According to r²SCAN+rVV10, trigonal Zr2NI2 (P-3m1, no. 164) has a crystal density of 6.66 g/cm³, an E_compound − E_competing phases of 138 meV per atom, a cohesion energy of 5.23 eV/atom and a N(EF) of 0.34 per eV per atom.
According to r²SCAN+D4, UO2F2 (R-3m) has an atomic volume of 15.8 A^3/atom. Experiment gives it a volume of 16.03 Å³/atom (diffraction).
According to DFT-r2SCAN, Nb9Se (P21/m) has a magnetization M of 0.00 μ_B/atom.
According to PET-OMAD-S (machine-learned potential), hexagonal Ga2La (P6/mmm, no. 191) has an atomic volume of 23.0 A^3/atom. Experiment gives it a volume of 23.71 Å³/atom (diffraction).
At the VASP (PBE+U) level, Al13Ga23N36 containing barium as an impurity shows a defect level (VBM = 0) of 1.418 eV, a log10(cp) of -10.7 cm³/s, a DLTS peak temperature Tm of 708 K and a radiative electron trapping coefficient of 0.124 10⁻¹³ cm³/s.
According to DFT-r2SCAN, cubic ZnAg (Fd-3m, no. 227) (on the lattice of LiZn) has a mean nearest-neighbour distance of 2.635 Å and an average of the 8 shortest interatomic distances from the Ag site of 2.635 Å.
According to rSCAN, Hf2CN (P4/mmm) (remark: doubtful: it includes the strain energy of another functional's geometry) has an enthalpy of mixing ΔH_mix from the Fm-3m end members HfC and HfN of -75.88 meV per atom.
At the r²SCAN+rVV10 level, orthorhombic ordered CrSeI0.5Br0.5 (Pmmm, no. 47) shows an atomic volume of 24.6 A^3/atom.
According to DFT-r2SCAN, rhombohedral AlTlO2 (R32, no. 155) has a crystal density of 7.36 g/cm³, an E_compound − E_competing phases of -13 meV per atom and a cohesion energy of 5.17 eV/atom.
At the DFT-r2SCAN level, monoclinic Al2Ca3As4 (C2/c, no. 15) shows a formation energy of -1.15 eV/atom.
According to DFT (LDA), rhombohedral Ca2PI (R-3m, no. 166) has a formation energy of -1.62 eV/atom.
At the DFT-r2SCAN level, scheelite-type HfGeO4 shows a crystal density of 8.44 g/cm³, an E_compound − E_competing phases of -18 meV per atom and a cohesion energy of 6.43 eV/atom.
At the CHGNet 0.3.0 (machine-learned potential) level, MgZnO2 (P-4m2) (+1% biaxial strain in the (100) plane) shows an atomic volume of 12.5 A^3/atom.
At the DFT-PBEsol level, anatase TiO2 (I41/amd, no. 141) (+2% biaxial strain in the (001) plane, other dimensions held) shows an average electron effective mass of 0.58 m_e. In the lab, unstrained TiO2 (anatase, I41/amd) shows an electron mass of 1 m_e (smallest effective mass, slightly oxygen-deficient).
According to r²SCAN+rVV10, orthorhombic K2BrClF2 (Cmcm, no. 63) has an atomic volume of 30.0 A^3/atom.
According to r²SCAN+rVV10, CsRbSnI6 (P4212) has a crystal density of 4.74 g/cm³ and a cohesion energy of 2.58 eV/atom.
At the DFT-r2SCAN level, tetragonal Sr2CuO5C (P-421m, no. 113) shows a maximum local magnetic moment of 0.49 μ_B, a magnetisation μ0M of 0.00 T and a min(E_non-FM) − EFM of -65 meV per magnetic atom.
At the DFT-r2SCAN level, rhombohedral RhFeO3 (R3c, no. 161) shows a crystal density of 6.66 g/cm³, an E_compound − E_competing phases of 6 meV per atom and a cohesion energy of 5.01 eV/atom.
At the DFT-PBE level, rhombohedral MnZnF6 (R-3, no. 148) shows an atomic volume of 12.8 A^3/atom.
At the DFT-r2SCAN level, K2GeH6 (Fm-3m) shows a crystal density of 2.15 g/cm³, an E_compound − E_competing phases of 86 meV per atom and a cohesion energy of 2.26 eV/atom.
At the rev-vdW-DF2 level, graphite (C) (P63/mmc) (-4.5% uniaxial strain along [11-20]) shows an atomic volume of 8.4 A^3/atom. In experiments on unstrained C (P63/mmc), the volume is 8.82 Å³/atom (diffraction).
At the DFT-r2SCAN level, Ti2NbIn (Fm-3m) shows a crystal density of 6.97 g/cm³, an E_compound − E_competing phases of 42 meV per atom, a cohesion energy of 4.71 eV/atom and a N(EF) of 0.83 per eV per atom.
At the r²SCAN+rVV10 level, cubic Rb2TeI6 shows a formation energy of -0.88 eV/atom.
According to DFT (LDA), Mo3Mn2GeN (Fd-3m) has a crystal density of 9.79 g/cm³ and a N(EF) of 0.72 per eV per atom.